[r2SCAN+rVV10] Cd3In (Cmcm): enthalpy of formation = 0.0 eV atom⁻¹
[r2SCAN+rVV10] a-GeSbTe (atomic ratio Ge:Sb:Te = 17:11:72) (remark: a learned potential made the glass; its conductivities tend to be high): Cahill–Pohl κ_min at 300 K = 0.23 W/m·K, high-temperature amorphous limit of thermal conductivity (Cahill–Pohl) = 0.23 W/m·K, longitudinal sound velocity = 2.18 km s⁻¹, shear sound velocity = 1.17 km s⁻¹
[DFT (r2SCAN)] Ta5VW2 (I4/mmm): size of the spin moment per vanadium atom with spin-orbit interaction included = 1.44 μ_B
[CHGNet 0.3.0 (machine-learned potential)] alpha-WB, +1.5% [100] uniaxial strain: mean atomic volume = 11 Å³/atom; vs lab value: unstrained WB (I41/amd): volume 10.27 Å³/atom (diffraction)
[DFT (r2SCAN)] ordered Rb2S0.5Se0.5 (P4/mmm), -0.5% isotropic strain within the (001) plane: lowest zone-centre optic mode frequency (negative when imaginary) = 50.03 1/cm, ⟨ε∞⟩ = 3.048, directionally averaged long-wavelength refractive index = 1.746, extraordinary minus ordinary refractive index = 0.001
[r2SCAN shifted to the HSE06 gap] RbCa2Ta3O10 (P4/mmm): direct-transition absorption onset at α = 1 × 10⁴ cm⁻¹ = 4.88 eV, calculated absorption onset relative to the band gap = 1.19 eV, direct-transition absorption onset at α = 10 × 10⁴ cm⁻¹ = 5.75 eV, direct optical absorption coefficient α at λ = 589 nm = 0.00 per μm, ideal PCE at 0.5 μm absorber thickness (direct transitions only) = 0.0 %
[DFT (r2SCAN)] YbGa2Al2 (I4/mmm): Drude plasma energy ħΩ_p = 3.91 eV, Fermi velocity vF (rms) = 6.13 ×10⁵ m/s, ρ·λ = 21.5 ×10⁻¹⁶ Ω m², minimum plasma energy ħω_p = 3.32 eV, largest intraband plasma frequency = 4.18 eV, resistivity × MFP along the best axis = 19.8 ×10⁻¹⁶ Ω m²
[DFT (r2SCAN)] Zn2InRuO6 (C2/c): mean atomic volume = 12 Å³/atom
[r2SCAN+rVV10] FrAmTe4 (P4/nbm): DOS at EF with SOC = 0.88 per eV per atom
[DFT (r2SCAN)] ZnPt2O6 (P-31m): DOS at EF with SOC = 0.45 per eV per atom, E_coh with spin-orbit coupling = 3.90 eV atom⁻¹
[r2SCAN with HSE06 band edges] Zn/InAlP2(001) contact (remark: this method failed a lab check: a barrier's change between two contacts on one III–V crystal; this method failed a lab check: a barrier's change between two nitrides or other such compounds on Si or Ge): Schottky barrier Φn = 1.16 eV, Schottky barrier Φp = 1.07 eV
[DFT (r2SCAN)] ZnP2 (Pna21): enthalpy of formation = -0.3 eV atom⁻¹; vs lab value: ZnP2 (phase not stated): formation enthalpy -101.7 kJ/mol (298 K, relative to white phosphorus)